DFT results

1. Fe3Co4 [R-3m]: GGA-PBEsol mean density of states in a window of roughly ±0.4 eV centred on EF 0.855 states/eV per atom, spin polarisation in the vicinity of the Fermi level -55.26 %, maximum local spin moment 2.732 Bohr magnetons
2. orthorhombic UVC2 (uranium vanadium carbide) [Pnma], neutral vacancy on the U sublattice, 32-atom cell: r²SCAN (remark: doubtful: the average over energy may be far from the value at the Fermi level itself, and can even change the other way) mean density of states in a window of roughly ±0.4 eV centred on EF 0.843 states/eV per atom
3. orthorhombic Ca2NbNi3As4 (calcium niobium nickel arsenide) [C222], substitutional Pb on the As site (site 3 of 3), 1 in 12: GGA-PBEsol mean density of states in a window of roughly ±0.4 eV centred on EF 0.491 states/eV per atom
4. SrCuMnGe2 [F222], F222 order: HSEsol (remark: not the ground state) mean density of states in a window of roughly ±0.4 eV centred on EF 0.220 states/eV per atom, spin polarisation in the vicinity of the Fermi level 27.03 %, maximum local spin moment 3.950 Bohr magnetons
5. cubic BaSrNiSbO6 [F-43m]: LDA mean density of states in a window of roughly ±0.4 eV centred on EF 0.270 states/eV per atom
6. WC-type NbN [P-6m2], La substituting for Nb, 1 in 18: r²SCAN mean density of states in a window of roughly ±0.4 eV centred on EF 0.216 states/eV per atom
7. orthorhombic intermetallic Y5Rh2Sn [Fmmm], neutral vacancy on the Sn sublattice, 32-atom cell: GGA-PBEsol mean density of states in a window of roughly ±0.4 eV centred on EF 0.918 states/eV per atom
8. TiAl3 [P63/mmc]: HSE mean density of states in a window of roughly ±0.4 eV centred on EF 0.396 states/eV per atom
9. cubic CuF2 (copper fluoride) [Pa-3]: GGA-PBEsol mean density of states in a window of roughly ±0.4 eV centred on EF 0.491 states/eV per atom, spin polarisation in the vicinity of the Fermi level -88.77 %, maximum local spin moment 0.723 Bohr magnetons; vs observed: CuF2 (monoclinic distorted rutile, P21/c): ordered moment = 0.75 μB (for Cu, neutron powder diffraction)
10. hexagonal ZrMn6Ge6 (zirconium manganese germanide) [P6/mmm], spins 120° order: r²SCAN mean density of states in a window of roughly ±0.4 eV centred on EF 0.534 states/eV per atom, maximum local spin moment 3.148 Bohr magnetons; vs observed: ZrMn6Ge6 (P6/mmm): ordered moment = 2.06 μB (for Mn, 300 K, neutron powder diffraction)
11. triclinic intermetallic NbMoW10 [P-1]: r2SCAN+SOC mean density of states in a window of roughly ±0.4 eV centred on EF 0.390 states/eV per atom
12. Ta3GeN [Cmcm], neutral Ta vacancy (17-fold site), 30-atom cell: r2SCAN+SOC mean density of states in a window of roughly ±0.4 eV centred on EF 0.434 states/eV per atom
13. monoclinic Sc6TeSe4 [C2/m]: r2SCAN+rVV10 mean density of states in a window of roughly ±0.4 eV centred on EF 0.618 states/eV per atom
14. rhombohedral Bi2Ge3S3Te3 [R3m]: LDA mean density of states in a window of roughly ±0.4 eV centred on EF 0.270 states/eV per atom
15. tetragonal YBiSe (yttrium bismuth selenide) [P4/nmm], substitutional S on the Se site, 25% S: GGA-PBEsol (remark: doubtful: the k-mesh, or the interpolation on it, may be too coarse) mean density of states in a window of roughly ±0.4 eV centred on EF 0.221 states/eV per atom
16. tetragonal intermetallic Mn2Fe3Pt2Ni3 [P4mm], substitutional Au on the Ni site (site 2 of 3), 16.7% Au: r2SCAN+rVV10 (remark: not the ground state) mean density of states in a window of roughly ±0.4 eV centred on EF 0.642 states/eV per atom, spin polarisation in the vicinity of the Fermi level -51.75 %, net spin magnetisation per cell 39.55 Bohr magnetons, maximum local spin moment 4.066 Bohr magnetons